Crystal & Symmetry & Method & Result & observed \\
\hline
Na4Y3NpSe8 & R-3m & r2SCAN+rVV10 & hole mass (in the ab plane) 1.1 m_e & - \\
triclinic O12 Rb2 Si4 U1 & P-1 & r2SCAN & hole mass (at 28° from a) 38 m_e & - \\
orthorhombic BaSi$_{2}$ & - & r2SCAN & hole mass (along a) 0.43 m_e; hole mass (along c) 0.92 m_e; hole mass (along b) 0.94 m_e & - \\
BaCeW2N6 & Amm2 & r2SCAN & hole mass (along a) 1.2 m_e; hole mass (along c) 1.8 m_e; hole mass (along b) 2.0 m_e & - \\
rhombohedral Cr1 Fe3 O24 P6 Sb2 & R3 & r2SCAN+U & hole mass (in the ab plane) 18 m_e; hole mass (along c) 24 m_e & - \\
wurtzite-derived MgGeN$_{2}$ & - & r2SCAN & hole mass (along c) 0.48 m_e; hole mass (along b) 2.7 m_e; hole mass (along a) 3.6 m_e & - \\
GeS & P21/m & r2SCAN+rVV10 & hole mass (along a) 0.16 m_e; hole mass (along b) 0.17 m_e; hole mass (normal to the ab plane) 0.59 m_e & GeS (orthorhombic layered, Pnma): hole mass = 2.44 m_e (along c, 77 K, ARPES) \\
triclinic C$_{14}$H$_{20}$O$_{2}$ & P-1 & r2SCAN+rVV10 & hole mass (along a) 1.0 m_e; hole mass (at 10° from c) 13 m_e & - \\
monoclinic Cr1 Na1 O7 V2 & C2 & r2SCAN+U & hole mass (at 3° from c) 2.5 m_e; hole mass (at 3° from the normal to the bc plane) 20 m_e; hole mass (along b) 29 m_e & - \\
rhombohedral Al3 Ga1 Li4 O8 & R-3m & r2SCAN & hole mass (in the ab plane) 2.4 m_e; hole mass (along c) 2.6 m_e & - \\
orthorhombic K3 Nb1 S2 Te2 & Fmm2 & r2SCAN+rVV10 & hole mass (along b) 0.51 m_e; hole mass (along c) 0.77 m_e; hole mass (along a) 6.5 m_e & - \\
trigonal O6 Se2 Zr1 & P-3m1 & r2SCAN+rVV10 & hole mass (in the ab plane) 1.7 m_e; hole mass (along c) 6.0 m_e & - \\